[DFT-r2SCAN] cubic TaRu2Fe(110) surface (Fm-3m), d_slab = 8.6 Å: surface energy = 2.79 J/m²
[DFT-r2SCAN] tetragonal CaLa2Sc (P4/mmm): net moment = 0.14 μB per atom
[r²SCAN+U] NiV2O6 (Amm2): mean field temperature = 7.1 K, Curie Weiss temperature = -5.7 K [lab value: NiV2O6 (P-1): Curie-Weiss temperature = 6.8 K (for Ni, from a Curie–Weiss fit, on a polycrystal)]
[DFT-HSE06] amorphous O66.67Zr16.67Si16.67, H at an interstitial site (H_{i}), average over sites (remark: this method missed its lab check; a learned potential made the glass; only 3 of 6 sites gave a value): vertical level above valence band (charge 0 to +1) = 3.49 eV, vertical level below conduction band (charge 0 to +1) = 2.09 eV
[r²SCAN+rVV10] triclinic C24H18N6 (P-1): mean electron mass = 0.90 electron masses
[DFT-r2SCAN] monoclinic Gd3ONSe2 (C2/m): elastic constant (C44) = 54.7 GPa, elastic constant (C55) = 26.7 GPa, elastic constant (C66) = 49.7 GPa, elastic constant (C15) = 11.7 GPa, elastic constant (C25) = 9.6 GPa, elastic constant (C35) = 23.6 GPa
[r²SCAN+U] monoclinic LaCr4Am3O12 (Pm): energy above hull = 3 meV/atom, density = 9.13 g/cm³, formation energy with spin-orbit coupling = -2.990 eV/atom
[r²SCAN+rVV10] Tl2CaNb2O7 (C2/m): mean electron mass = 0.61 electron masses